When Zn2PNH2 [Cm] is calculated with a learned potential, on a structure that the potential relaxed and DFT didn't, the volume of the MLFF-optimized structure without DFT optimization is 12.90 Å³ per atom, the E_f (MLIP energy and geometry, not DFT-relaxed) is -0.227 eV atom⁻¹ and the ML-potential decomposition energy (negative if stable, structure relaxed by the potential and not by DFT) is 61 meV/atom.

We ran a learned potential, on a structure that the potential relaxed and DFT didn't on LiO [C2/c] and found that its volume of the MLFF-optimized structure without DFT optimization is 8.72 Å³ per atom, its E_f (MLIP energy and geometry, not DFT-relaxed) is -1.614 eV atom⁻¹ and its ML-potential decomposition energy (negative if stable, structure relaxed by the potential and not by DFT) is 30 meV/atom. Experimentally, Li2O2 (hexagonal, P63/mmc) has a formation enthalpy of -632.62 kJ/mol (298 K). Experimentally, LiO (P63/mmc) has a volume of 8.47 Å³/atom (diffraction).

When V3SnGeSe2 [R-3m] is calculated with a learned potential, on a structure that the potential relaxed and DFT didn't, the volume of the MLFF-optimized structure without DFT optimization is 17.40 Å³ per atom, the E_f (MLIP energy and geometry, not DFT-relaxed) is -0.425 eV atom⁻¹ and the ML-potential decomposition energy (negative if stable, structure relaxed by the potential and not by DFT) is 172 meV/atom.

We ran a learned potential, on a structure that the potential relaxed and DFT didn't on Li2PdP [F-43m] and found that its volume of the MLFF-optimized structure without DFT optimization is 12.42 Å³ per atom, its E_f (MLIP energy and geometry, not DFT-relaxed) is -0.666 eV atom⁻¹ and its ML-potential decomposition energy (negative if stable, structure relaxed by the potential and not by DFT) is 66 meV/atom.